Simulation summary

Crystal & Space group & System & Method & Remark & Result & lab value \\
\hline
Mg₃₀MnAlO₃₂ & P4/mmm & - & r2SCAN+U & - & volume magnetization μ0M 0.078 T & - \\
Ca₃Ga₂N₄ & C2/c & interstitial N, in the growth that favours it most & r2SCAN with HSE06 band edges & - & formation energy in the +3 charge state with the Fermi level at the valence band maximum 1.89 eV; formation energy in the +2 charge state with the Fermi level at the valence band maximum 1.80 eV; formation energy in the 0 charge state with the Fermi level at the valence band maximum 2.78 eV; formation energy in the -2 charge state with the Fermi level at the valence band maximum 8.17 eV; formation energy in the -3 charge state with the Fermi level at the valence band maximum 11.59 eV & - \\
gallia (Ga₂O₃) & C2/m & - & PBEsol & doubtful & hole effective mass mh* harmonically averaged over directions 1.901 m₀ & - \\
NdAu2In & Fm-3m & - & r2SCAN & - & energy of the highest-frequency phonon mode 17 meV & - \\
tetracobalt nitride (Co₄N) & Pm-3m & -2% uniaxial strain along [001] & PBEsol & - & average DOS within approximately ±0.2 eV of the Fermi level 1.335 states/eV per atom; spin polarization near the Fermi level -77.27 %; maximum local spin moment 1.894 μ_B; MAE (positive for easy axis) 0.012 meV/atom; MCA energy density (+ easy axis, − easy plane) 0.189 MJ/m³; atomic orbital magnetic moment (most magnetic element) 0.063 μ_B & Co4N (Pm-3m): ordered moment = 1.43 μB (film, for Co, 300 K, XMCD) \\
La₉Al₃N₂ & P-3m1 & - & r2SCAN & - & shear modulus 31.6 GPa; E 77.8 GPa; transverse contraction ratio 0.23; mass density 5.77 g cm⁻³; bulk modulus B 48.5 GPa; universal elastic anisotropy index 0.01 & - \\
Pb2Cd4Se3Te3 & Cm & at 4.5 GPa & HSE06 & - & calculated E_gap 1.1 eV & - \\
P3221 SiO2(10-10) on P63mc GaN(10-10) & - & - & r2SCAN+rVV10 & - & minimum atom–atom distance between film and substrate 1.78 Å & - \\
CaPbSn₂S₄ & P2/m & - & r2SCAN+rVV10 & - & number of electrons in occupied 6s states per Pb atom 1.9; occupied Pb 6s band centre relative to the VBM -8.07 eV; number of electrons in occupied 6p states per Pb atom 1.6; number of electrons in occupied 5s states per Sn atom 1.9; occupied Sn 5s band centre relative to the VBM -6.16 eV; number of electrons in occupied 5p states per Sn atom 1.6 & - \\
Sc₃InC₂ & P6₃/mmc & - & r2SCAN & - & density of states at the Fermi level 0.27 per eV per atom & - \\
Zn2HfO4 & C2/m & electrons & HSE06 + SOC & - & highest power factor normalised by the relaxation time at 300 K 2.5 ×10¹⁰ W/(m K² s); highest power factor normalised by the relaxation time at 600 K 7.0 ×10¹⁰ W/(m K² s); highest power factor normalised by the relaxation time at 900 K 13 ×10¹⁰ W/(m K² s) & - \\
Sc₃RhGa₅ & Amm2 & - & r2SCAN & - & reflectivity at 450 nm 51 %; reflectivity at 550 nm 52 %; reflectivity at 633 nm 53 %; reflectivity at 650 nm 53 % & - \\
PaS₃ & P2₁/m & - & r2SCAN+rVV10 & - & electronic density of states N(EF) with SO coupling 0.51 per eV per atom & - \\
FeVTe₂ & P2₁/c & - & HSE06 & - & calculated E_gap 0.6 eV & - \\
Ti6O & Cmmm & - & r2SCAN & - & E_f -0.9 eV atom⁻¹ & - \\
Ir₂Ag & P-3m1 & - & Eliashberg theory (on r2SCAN's linear response, with PBEsol's spin-orbit correction) & - & linear specific heat coefficient γel (r2SCAN, incl. any SOC correction) 7.73 mJ/(mol K²); anisotropic Eliashberg Tc with the r2SCAN functional (incl. SOC correction, if any) 0.2 K; EPC constant λ 0.36; superconducting critical temperature Tc from the isotropic Eliashberg equations 0.0 K; λep⟨(ħω)²⟩ in r²SCAN, including any correction for spin–orbit coupling 99 meV²; logarithmic average phonon frequency ω_log in r2SCAN, including any spin-orbit correction 15.5 meV & - \\
ScFeIn₅ & Pmmm & Cr incorporated on the Fe sublattice, 1 in 4 & HISS & - & average DOS within approximately ±0.4 eV of the Fermi level 0.311 states/eV per atom; spin polarization near the Fermi level -9.91 %; total spin magnetic moment of the cell 1.837 μ_B; maximum local spin moment 4.082 μ_B & - \\
Ba2GaTaO6 & P63mc & (10-10) surface & r2SCAN & - & surface ionization energy 5.2 eV & - \\
ZnAs₂Te & R3m & - & PET-MAD-S 1.6+D3(BJ) (machine-learned potential) & - & volume 25 Å³/atom & - \\
ScNiIr2B & P4/mmm & - & r2SCAN & - & σ_abs/V for a small spherical nanoparticle in water at λ = 400–700 nm 11 μm²/μm³; σ_abs/V for a small spherical nanoparticle in water at λ = 700–1350 nm 3.6 μm²/μm³ & - \\
wurtzite aluminium nitride & - & Hf incorporated on the Al sublattice neighboring an Al vacancy defect & PBE0 & v_Al can rearrange into a lower defect & binding energy of the complex (Hf_Al⁺ + Vac_Al⁺ ⇌ (Hf_Al-Vac_Al)²⁺, positive means attraction) -0.55 eV; binding energy of the complex (Hf_Al⁺ + Vac_Al⁰ ⇌ (Hf_Al-Vac_Al)⁺, positive means attraction) 0.38 eV; binding energy of the complex (Hf_Al⁺ + Vac_Al⁻ ⇌ (Hf_Al-Vac_Al)⁰, positive means attraction) 1.34 eV; binding energy of the complex (Hf_Al⁺ + Vac_Al²⁻ ⇌ (Hf_Al-Vac_Al)⁻, positive means attraction) 1.72 eV; binding energy of the complex (Hf_Al⁺ + Vac_Al³⁻ ⇌ (Hf_Al-Vac_Al)²⁻, positive means attraction) 2.14 eV & - \\
Zn2Sn2As3N & C2 & - & r2SCAN & - & mean Bader atomic volume of zinc 14.7 Å^3; mean Bader atomic volume of tin 21.6 Å^3; mean Bader atomic volume of arsenic 28.4 Å^3; mean Bader atomic volume of nitrogen 15.6 Å^3 & - \\
GaAlWO6 & P-31c & on the lattice of InAlWO6 & BEEF-vdW & - & calculated E_gap 1.9 eV & - \\
NaCaLaF₆ & P3 & - & HISS & without LO-TO splitting & top zone-centre optical mode 412 cm⁻¹ & - \\